When gallium mononitride (GaN) (F-43m, No. 216) is calculated with dielectric-dependent hybrid r2SCAN, the calculated band gap with SOC is 3.50 eV. When it is measured, the band gap is 3.3 eV (zincblende, 0 K, direct).

We ran r2SCAN on Ca2Pd3P4 (I4/mmm, No. 139) and found that its N(E_F) is 0.37 per eV per atom.

When calcite-type gallium orthoborate (R-3c, No. 167) is calculated with r2SCAN, the % change in a per 1% change in cell volume is 0.24 and the percent change in lattice parameter c per 1% change in volume is 0.51.

We ran r2SCAN+rVV10, against HSE06's band edges on F at the S position in 2H-tungsten(IV) sulfide (P63/mmc, No. 194) and found that its donor ionization energy ΔE_D from the conduction band edge is 0.81 eV, its acceptor ionization energy ΔE_A from the valence band edge is 1.32 eV and its trap depth of the deepest defect level, relative to the nearest band edge is 0.76 eV.

When Sr2Cu3O4Br2 (I4/mmm) is calculated with r2SCAN, the asymptotic Curie temperature is -154 K.

We ran r2SCAN+rVV10 with HSE06 band edges on Ba vacancy in Ba3As14 (P21/c) (site 4e at 0.18 0.16 0.37) (remark: further charges may be stable) and found that its PL FWHM (300 K, electron capture, initial charge +2) is 0.28 eV.

We ran SCAN+rVV10 on Ag2B (P-3m1) and found that its calculated band gap E_g is 0.00 eV.

When Ba3Ho2WO9 (P-3m1) is calculated with r2SCAN shifted to the HSE06 gap (remark: 4f levels left out), the photon energy at which the direct absorption coefficient reaches 1 μm⁻¹ is 4.13 eV, the calculated absorption onset energy minus bandgap is 0.26 eV, the photon energy at which the direct absorption coefficient reaches 10 μm⁻¹ is 4.59 eV, the α at 589 nm (direct transitions only) is 0.00 per μm and the maximum theoretical PV efficiency for a 0.5-micrometer-thick absorber (direct absorption only) is 0.0 %.

We ran r2SCAN+rVV10 on hexagonal SrCuAs(10-12) on a tetragonal Pb2ZrTiO6(100) [perovskite (110)] substrate and found that its ideal work of separation is 1.58 J m-2, its shortest interatomic distance across the interface is 2.12 Å and its interface dipole is -0.29 eV.

When Ba2Bi2O5 (P4/mmm) is calculated with r2SCAN with spin–orbit coupling (remark: The undoped crystal's own electrons and holes change the coefficient by 10 μV/K or more up to 10²⁰ per cm³ at 300 K, up to 10²⁰ at 600 K and up to 10²⁰ at 900 K, and the second set's often at heavier doping and lower temperature too. Those values, of which some even have their sign reversed, hang on the overlap, and on giving electrons and holes the same relaxation time. r2SCAN can close a real gap. HSE06 gives these bands no gap), the undoped a-axis Seebeck coefficient at 300 K is 2 μV/K, the undoped a-axis Seebeck coefficient at 600 K is 3 μV/K, the undoped a-axis Seebeck coefficient at 900 K is 7 μV/K, the undoped c-axis Seebeck coefficient at 300 K is -55 μV/K, the undoped c-axis Seebeck coefficient at 600 K is -103 μV/K and the undoped c-axis Seebeck coefficient at 900 K is -137 μV/K.

When CaPdGa2Si (Cmcm, No. 63) is calculated with r2SCAN, the minimum Pd–Si interatomic distance is 2.38 Å, the minimum Pd–Ga interatomic distance is 2.54 Å and the minimum Ca–Si interatomic distance is 3.07 Å.

We ran r2SCAN+rVV10 shifted to the HSE06 gap on C8H12Cl6N6O2Sn (P-1, No. 2) and found that its refractive index extrapolated to infinite wavelength is 1.79, its electronic contribution to the dielectric constant is 3.21, its refractive index n (λ = 589 nm) is 1.83, its birefringence in the long-wavelength limit is 0.292, its optical anisotropy Δn (589 nm) is 0.333 and its Abbe number (ν_d) is 25.

When Ba2VO4(010) (P21/c, No. 14) (outermost layer a half layer of Ba2O2, subsurface Ba, from the bulk band edges) is calculated with r2SCAN+U (remark: The ionisation energy lies outside the usual range, so it may be wrong), the surface ionization potential (IP) is 1.40 eV.

When CsAlP2Se3S4 (C2) is calculated with r2SCAN+rVV10, the hull distance is 3 meV atom⁻¹, the cohesive energy is 3.60 eV atom⁻¹ and the density ρ is 3.29 g/cc.

When Li at the Ag position (next to 8 Ag and 4 Zn) in Ag4Zn (C2/m, No. 12) (site fraction 1/28) is calculated with N12 (remark: doubtful: it includes the strain energy of another functional's geometry), the substitutional energy is -0.30 eV.

We ran r2SCAN on YScNi (P21/m, No. 11) and found that its N(E_F) is 1.04 per eV per atom.

We ran SCAN on Cs2Te3 (Cmc21, No. 36) ([100] axis strained uniaxially by +1%) and found that its directional harmonic mean hole mass ⟨1/m_h*⟩⁻¹ is 1.278 m_0.

We ran r2SCAN with HSE06 band edges on a S self-interstitial in Bi3In5S12 (C2/m, No. 12) (growth conditions most conducive to defect formation) (remark: further charges may be stable) and found that its formation energy at the VBM for charge state +5 is -3.28 eV, its formation energy at the VBM for charge state +4 is -2.73 eV, its formation energy at the VBM for charge state +3 is -2.02 eV, its formation energy at the VBM for charge state +2 is -1.40 eV, its formation energy at the VBM for charge state +1 is 0.28 eV and its formation energy at the VBM for charge state 0 is 1.22 eV.

When an Al self-interstitial in Al2MoO6 (P42/mnm, No. 136) (growth conditions most conducive to defect formation) is calculated with r2SCAN with HSE06 band edges (remark: further charges may be stable), the formation energy at the VBM for charge state +3 is -4.48 eV and the formation energy at the VBM for charge state +2 is -3.00 eV.

When YAuGe (P63mc, No. 186) is calculated with vdW-DF2, the compressional wave velocity v_p is 3.53 km/s, the transverse sound velocity v_t is 1.81 km/s and the Debye temperature (Θ_D) is 210 K. Experiment gives it a Debye temperature of 289 K (calorimetric, T^3 term of the low-temperature specific heat).

When ordered Hg0.5Zn0.5Se0.75Te0.25 (C2, No. 5) is calculated with r2SCAN (remark: without LO-TO splitting), the highest Γ-point phonon frequency is 210 1/cm.

When Ca2BN2Cl (Pnma) is calculated with r2SCAN, the hull distance is 0.0 meV atom⁻¹, the cohesive energy is 5.30 eV atom⁻¹ and the density ρ is 2.52 g/cc. In experiments on Ca2BN2Cl (orthorhombic), the density is 2.523 g/cm³ (from X-ray cell).

When Zr2AgN (Cmcm, No. 63) is calculated with r2SCAN, the shear modulus is 68.8 GPa, the tensile modulus is 178 GPa, the Poisson's ratio (μ) is 0.30, the density ρ is 7.78 g/cc, the bulk modulus is 143 GPa and the universal elastic anisotropy index is 1.0.

We ran r2SCAN on Ta2V3Co (R-3m) and found that its average volume per atom is 14.4 A^3/atom.

When ordered Sr2In0.5Ga0.5 (P-1, No. 2) is calculated with r2SCAN, the average volume per atom is 40.2 A^3/atom.

We ran r2SCAN on La2Pt4Ga3 (Cmce, No. 64) and found that its per-atom electron population of the occupied La(5d) states is 2.1, its band center ε_5d − E_F of occupied La states is -3.22 eV, its per-atom electron population of the occupied La(4f) states is 0.2, its band center ε_4f − E_F of occupied La states is -2.52 eV, its per-atom electron population of the occupied Pt(5d) states is 8.9 and its band center ε_5d − E_F of occupied Pt states is -3.67 eV.

We ran r2SCAN+rVV10 on MnOSe (Pnma, No. 62) and found that its magnetic transition temperature (MFA) is 323 K and its asymptotic Curie temperature is 79 K.

When MgCdZn2Se4 (P-42m) is calculated with PBEsol (remark: doubtful), the mean electronic dielectric constant ε_∞ is 6.743, the mean phonon thermal conductivity κ_ph at a temperature of 300 K is 7.064 W m-1 K-1, the κ_L perpendicular to c at 300 K is 7.069 W m-1 K-1, the lattice thermal conductivity in the c direction at 300 K is 7.054 W m-1 K-1, the orientation-averaged phonon thermal conductivity at 300 K for isotopically pure material is 7.273 W m-1 K-1 and the direction-averaged n(0) is 2.597.

We ran r2SCAN on SrCeN2 (R-3m, No. 166) and found that its electronic contribution to the dielectric constant is 8.22, its vibrational part of the static dielectric constant is 53.1, its refractive index is 2.87, its birefringence is 0.396, its below-gap reflectance is 0.233 and its α_el is 11.6 Å³ per formula unit.

When La2ZnNiO6 (C2/m, No. 12) is calculated with r2SCAN+U, the hull distance is 2 meV atom⁻¹ and the density ρ is 7.19 g/cc.

We ran r2SCAN on Ba2CrO5 (C2/m, No. 12) (remark: without LO-TO splitting) and found that its highest Γ-point phonon frequency is 942 1/cm.

When tetragonal Zr2Ni(101) on a tetragonal Sr2ZnN2(110) substrate is calculated with r2SCAN+rVV10, the shortest interatomic distance across the interface is 1.92 Å and the interface dipole is 1.35 eV.